Calculations on La4Au3Zn (space group P4/mmm) (at 8 GPa) with GGA-PBEsol (remark: without LO-TO splitting) yield a highest Γ-point phonon frequency of 144 cm-1. Calculations on tetragonal intermetallic Ca₂Pd₃ZnGa₄ (space group P-4m2, #115) with r²SCAN yield a shear modulus G of 17.2 GPa, a Young's modulus of elasticity of 48.4 GPa, a Poisson's ratio σ of 0.41, a crystal density of 6.53 g cm⁻³, a modulus of hydrostatic compression of 84.9 GPa and a universal anisotropy index A^U of 1.0. With r2SCAN+rVV10, we obtain for amorphous C73H27 at 2.521 g/cm³ (remark: a learned potential made the glass; the glass is under strong stress) a cv (harmonic, 500 K) of 1.42 J g⁻¹ K⁻¹ and a cv (harmonic, 600 K) of 1.65 J g⁻¹ K⁻¹. With r²SCAN, we obtain for LaIr2Sn4 (space group Pnma) a calculated electronic band gap Eg with SOC included of 0.00 eV. With r²SCAN, we obtain for monoclinic intermetallic Ti₂VMo₆ (space group C2/m, #12) a local magnetic moment on Ti of 0.09 Bohr magnetons and a local magnetic moment on V of 0.49 Bohr magnetons. With r²SCAN, we obtain for the β-Sn(110) surface (terminated by Sn over Sn) a workfunction of 4.4 eV. Experimentally, Sn (I41/amd) has a work function of 4.42 eV. With r²SCAN, we obtain for Zr6InSb2 (space group P-62m) an unsigned quadrupole coupling constant (QCC) of Sb of 70.6 MHz and a max. NQR freq. (Sb) of 21.2 MHz. Calculations on the (10-1) surface of monoclinic SrRhSi₂ (strontium rhodium silicide) (space group P2₁/m, #11) (terminated by Sr over Rh) with r²SCAN yield a workfunction of 2.5 eV. With r2SCAN+rVV10, we obtain for rhombohedral La₂GeI₂ (space group R-3m, #166) a hole effective mass in the ab plane of 0.84 m₀ and a c-axis hole effective mass of 16 m₀. Calculations on beta-NaFeO2-type LiGaSe₂ with phonons at Γ and the response to a field (r2SCAN+rVV10) yield a relative permittivity εr (static, AMSET input) of 7.9 and an effective polar phonon frequency in energy units of 35 meV. With r²SCAN, we obtain for trigonal (NH₄)₆Sb₄(SO₄)₃F₁₂ (space group P3, #143) a formation enthalpy of -1.3 eV atom⁻¹. Calculations on Ni2V2O7 (space group P21/c) with r2SCAN+U yield an atomic volume of 11 A^3/atom. In the lab, it shows a volume of 11.33 Å³/atom (diffraction).